Q: What does DFT-LDA give for CaCN2 [R-3m]?
A: The bulk modulus B is 83 GPa.

Q: What does DFT (PBEsol) give for Li$_{4}$ZnCd$_{3}$As$_{4}$ [P$\bar{4}$3m, No. 215]?
A: The bulk modulus B is 54 GPa.

Q: What does PET-OMAD-S (machine-learned potential) give for PbSiGe$_{2}$ [P$\bar{4}$m2, No. 115]?
A: The bulk modulus B is 54 GPa.

As measured, Al (Fm-3m) has a bulk modulus of 72 GPa (298 K).
Q: What does DFT (PBEsol) give for α-Al?
A: The bulk modulus B is 84 GPa.

Task: estimate the DFT (PBEsol) result for anti-CdI2-type Ta$_{2}$C (pressure: 3 GPa).
Answer: bulk modulus B 285 GPa

Q: What does r2SCAN meta-GGA give for MgWN2 [P63/mmc]?
A: The bulk modulus B is 279 GPa.

Task: estimate the r2SCAN meta-GGA result for Ti$_{2}$NbCN$_{2}$ [I4/mmm, No. 139].
Answer: bulk modulus B 298 GPa

Q: What does DFT (PBE) give for NaPF$_{6}$ [R$\bar{3}$, No. 148]?
A: The bulk modulus B is 8 GPa.

Task: estimate the PET-OMat-S (machine-learned potential) result for TaTiMoP$_{3}$ [P3m1, No. 156].
Answer: bulk modulus B 173 GPa

Q: What does DFT (PBEsol) give for Na$_{2}$HF [P4/mmm, No. 123]?
A: The bulk modulus B is 36 GPa.

Task: estimate the CHGNet 0.3.0 (machine-learned potential) result for Ba$_{2}$SnO$_{4}$ [I4/mmm, No. 139].
Answer: bulk modulus B 91 GPa

Q: What does DFT (PBEsol) give for Ta$_{2}$AsP [P$\bar{6}$m2, No. 187]?
A: The bulk modulus B is 201 GPa.

Task: estimate the r2SCAN meta-GGA result for TaNbCN [R3m, No. 160] (spin polarization neglected).
Answer: bulk modulus B 323 GPa

Q: What does DFT (PBEsol) give for MgZnTe2 [P3m1]?
A: The bulk modulus B is 42 GPa.

Q: What does r2SCAN meta-GGA give for TiTaMoAl [P4mm]?
A: The bulk modulus B is 168 GPa.

Task: estimate the r2SCAN meta-GGA result for Mn$_{4}$AlB$_{4}$ [Immm, No. 71].
Answer: bulk modulus B 156 GPa

Q: What does DFT (PBEsol) give for B19 MoIr [Pmma, No. 51]?
A: The bulk modulus B is 342 GPa.

Q: What does r2SCAN meta-GGA give for CoZnGa3 [R-3m]?
A: The bulk modulus B is 88 GPa.

Q: What does r2SCAN meta-GGA give for SrSn [Cmcm, No. 63]?
A: The bulk modulus B is 36 GPa.

When unstrained Mg3Bi2 (P-3m1) is measured, the bulk modulus is 38.4 GPa (resonant ultrasound spectroscopy).
Task: estimate the DFT (PBEsol) result for Mg$_{3}$Bi$_{2}$ [P$\bar{3}$m1, No. 164] (constrained to the Mg$_{3}$Sb$_{2}$ lattice).
Answer: bulk modulus B 53 GPa

Experiment gives unstrained GaSb (4-coordinated, F-43m) a bulk modulus of 56.1 GPa.
Q: What does DFT (PBEsol) give for zinc-blende GaSb [F-43m] (-1% uniaxial strain along [001])?
A: The bulk modulus B is 53 GPa.

Task: estimate the r2SCAN meta-GGA result for VIrPt$_{2}$ [Cmcm, No. 63].
Answer: bulk modulus B 285 GPa

As measured, Cu (Fm-3m) has a bulk modulus of 137 GPa (300 K).
Task: estimate the DFT (PBEsol) result for Cu [Fm$\bar{3}$m, No. 225].
Answer: bulk modulus B 164 GPa

Experimentally, CsI (Pm-3m) has a bulk modulus of 12.8 GPa (CsCl structure, 298 K, adiabatic).
Q: What does DFT-LDA give for CsCl-type CsI [Pm$\bar{3}$m, No. 221]?
A: The bulk modulus B is 17 GPa.